DFT results

[hybrid DFT (HSE06)] Ca1 Cu2 Ga1 (space group R-3m), on the lattice of CaCu2Al: B0 = 53 GPa
[OFR2, Reuss's bound, as under hydrostatic pressure] rhombohedral dibismuth triselenide (space group R-3m): B0 = 26 GPa [measured: bulk modulus 53 GPa (rhombohedral tetradymite, 300 K, high-pressure powder XRD)]
[DFT (r2SCAN)] Al2 Au2 Ba2 O5 Sr1 (space group I212121): B0 = 79 GPa
[DFT (r2SCAN)] Al2 Ni1 Pd3 Zr2 (space group P3m1): B0 = 158 GPa